Calculated properties

We ran r2SCAN+rVV10 shifted to the HSE06 gap on Na3Pr2HoSe6 (C2/m) (remark: 4f levels left out) and found that its computed onset energy in excess of the band gap E_g is 0.77 eV, its lowest photon energy with direct absorption coefficient α_dir ≥ 10 μm⁻¹ is 3.40 eV, its α_direct at λ = 589 nm is 0.00 per μm and its ideal solar cell efficiency for a 0.5 μm thick absorber with direct absorption only is 1.9 %.
When B2 AuZn (Pm-3m) is calculated with r²SCAN, the 5d-projected local density of states at the Fermi level per eV per gold atom is 0.053 and the 3d-projected local density of states at the Fermi level per eV per zinc atom is 0.005.
We ran r2SCAN+rVV10 on Yb(O2)F2 (C2/m) and found that its separation of the two highest valence bands in the VBM spin channel is 0.61 eV.
We ran r2SCAN+rVV10 on C12H17BrO2 (P-1) and found that its hole mass 32° off the bc-plane normal is 28 m_0 and its hole effective mass m_h* at 19° from [010] is 30 m_0.
We ran GGA-PBEsol on AlBP2 (R3m) (+2% [0001] uniaxial strain) and found that its lowest zone-centre optic mode frequency (negative when imaginary) is 135.1 cm-1, its isotropic average of the lattice thermal conductivity tensor at 300 K is 61.92 W/mK, its in-plane (⊥ c) lattice thermal conductivity at 300 K is 63.11 W/mK, its c-axis lattice thermal conductivity at 300 K is 59.53 W/mK and its mean κ_lat of the monoisotopic crystal at T = 300 K is 62.90 W/mK.
We ran r2SCAN+rVV10 on Sc2O2BrCl (Pmm2) and found that its ΔE_f is -3.20 eV atom⁻¹.
When Sc2Mg2Rh (I4/mmm) is calculated with r²SCAN, the Sc-site V_zz is 0.31 ×10²¹ V/m², the η of the EFG at Sc is 0.00, the Sc quadrupolar coupling magnitude is 1.66 MHz, the frequency of the uppermost Sc NQR line is 0.356 MHz, the Mg-site V_zz is 0.17 ×10²¹ V/m² and the η of the EFG at Mg is 0.00.
We ran r2SCAN with HSE06 band edges on F on O's site in pyrochlore Sc2Si2O7 (Fd-3m) (site 48f at 0.43 0.12 0.12, in the growth that favours it most) (remark: further charges may be stable) and found that its energy of formation for net charge +1 with the electron chemical potential at the VBM is -3.08 eV.
We ran r²SCAN on CaFe2Al2B (P4/mmm) and found that its n(Fe 3d) per atom summed over filled states is 6.9, its occupied Fe 3d band center relative to the Fermi level is -2.44 eV, its n(Al 3p) per atom summed over filled states is 2.5, its occupied Al 3p band center relative to the Fermi level is -2.72 eV, its n(B 2p) per atom summed over filled states is 2.7 and its occupied B 2p band center relative to the Fermi level is -3.31 eV.
When Pb3Ga10GeO20 (C2/m) is calculated with r²SCAN, the static k value is 20.8.
We ran HSE06 + SOC on the interface of InxGa1−xAs (x = 0.4375) with Al0.625Ga0.375As0.8125Sb0.1875 grown on In0.25Al0.75As(001) and found that its barrier height for electrons going from In0.4375Ga0.5625As to Al0.625Ga0.375As0.8125Sb0.1875 is 0.810 eV, its barrier height for holes going from In0.4375Ga0.5625As to Al0.625Ga0.375As0.8125Sb0.1875 is 0.162 eV, its computed band gap E_g of In0.4375Ga0.5625As is 0.743 eV and its computed band gap E_g of Al0.625Ga0.375As0.8125Sb0.1875 is 1.71 eV.
We ran SCAN on As(Sb) (next to 3 Se and 3 Te) in Sb2Se2Te (R3m) (sublattice concentration 1/14) (remark: doubtful: it includes the strain energy of another functional's geometry) and found that its substitutional energy is 0.32 eV.
When RbAc(SO4)2 (P-1) is calculated with r²SCAN, the electron DOS mass m_de is 0.50 m_0, the electron effective density of states (Nc) at 300 K is 8.9e+18 cm^-3, the energy separation to the next conduction band is 0.61 eV, the hole effective mass is 18 m_0, the m_h* (DOS) is 14 m_0 and the N_v at 300 K is 1.3e+21 cm^-3.
We ran PET-OMat-S (machine-learned potential) on layered LiCrO2 and found that its highest Γ-point phonon frequency of the simulation cell is 565.2 cm-1.
We ran r²SCAN on K2GaB5O10·4H2O (C2221) and found that its n(K 3p) per atom summed over filled states is 6.0, its mean energy of the filled potassium 3p states measured from the valence band edge is -10.41 eV, its n(Ga 4s) per atom summed over filled states is 0.5, its mean energy of the filled gallium 4s states measured from the valence band edge is -5.96 eV, its n(Ga 4p) per atom summed over filled states is 0.8 and its mean energy of the filled gallium 4p states measured from the valence band edge is -3.48 eV.
We ran r2SCAN+U on Na2TiO2F (C2/m) and found that its n(Ti 3d) per atom summed over filled states is 2.2, its mean energy of the filled titanium 3d states measured from the valence band edge is -3.27 eV, its n(O 2p) per atom summed over filled states is 5.1, its mean energy of the filled oxygen 2p states measured from the valence band edge is -4.68 eV, its n(F 2p) per atom summed over filled states is 5.8 and its mean energy of the filled fluorine 2p states measured from the valence band edge is -6.01 eV.
When ZnS (P3m1) is calculated with r²SCAN, the atomic volume is 19.6 Å³ per atom. Experimentally, ZnS (4-layer polytype, P63mc) has a volume of 19.81 Å³/atom (diffraction).
When C6HBr2N3O6 (C2) is calculated with r2SCAN+rVV10, the ΔE_f is -0.07 eV atom⁻¹.
When C14H30N4O10 (P-1) is calculated with HSE, the computed E_g (direct) is 4.49 eV and the computed fundamental gap including spin–orbit effects is 4.49 eV.
We ran RPA@PBEsol on FeCoB2 (Amm2) (remark: doubtful: it includes the strain energy of another functional's geometry) and found that its E_mix (ref. FeB and CoB, both Cmcm) is 10.80 meV atom⁻¹.
We ran r2SCAN+U on FeBO3 (P21/c) and found that its B–O nearest-neighbor distance is 1.44 Å and its Fe–O nearest-neighbor distance is 1.89 Å.
When BaIrS2 (Cmcm) is calculated with PET-MAD-S 1.6 (machine-learned potential), the ΔE_f is -1.30 eV atom⁻¹.
When Cu2Cr2O7 (Fdd2) is calculated with r2SCAN+U, the energy above hull (E_hull) is 62 meV atom⁻¹ and the mass density is 4.23 g/cm3.
When V(Cs) in C6H4CsNO3 (P21/c) is calculated with r2SCAN+rVV10 with HSE06 band edges (remark: further charges may be stable), the zero-phonon line for electron capture in charge state 0 is 2.42 eV, the structural relaxation energy after a defect of charge 0 captures an electron is 1.02 eV, the average vibrational quantum for electron capture by a centre of charge 0 is 99 meV, the classical barrier height E_b for radiationless electron capture at defect charge 0 is 0.47 eV, the E_em (radiative e⁻ capture, initial charge 0) is 1.39 eV and the emission linewidth at 300 K for electron capture by the 0 charge state is 0.77 eV.